Calculated properties

CuInSb (space group No. 11) was studied in HSE06 hybrid DFT, where its theoretical energy gap equals 0.00 eV.

wolframite-type ScTaO₄ was studied in HSE06 hybrid DFT, where its theoretical energy gap equals 5.81 eV.

Within r2SCAN meta-GGA, Mg₈PdIn₂ (space group No. 71) is found to have a theoretical energy gap of 0.00 eV.

Within r²SCAN+rVV10, CdHg₂Mn₂O₅ (space group No. 160) (in the unit cell of CdHg₂Zn₂O₅) is found to have a theoretical energy gap of 0.00 eV.

Within HISS, FePd2Cu (space group P4/mmm) (+1.5% uniaxial strain along [001], other dimensions held) (remark: doubtful: it relaxed to a cell whose proportions differ from the given one's by over 8%) is found to have a theoretical energy gap of 0.00 eV.

huntite-type YAl₃B₄O₁₂ (pressure: 8 GPa) was studied in HSE06 hybrid DFT, where its theoretical energy gap equals 7.49 eV. In the lab, YAl3B4O12 (R32) at ambient pressure shows an optical gap of 7.5 eV (ultraviolet transmission cutoff).

LaMnO₃ (space group No. 167) was studied in r²SCAN+U, where its theoretical energy gap equals 0.00 eV. Experiment gives LaMnO3 (orthorhombic perovskite, Pnma) an optical gap of 1.1 eV.

Within HSE06 hybrid DFT, Gd₈CoAl₇O₂₄ (space group No. 2) is found to have a theoretical energy gap of 4.86 eV.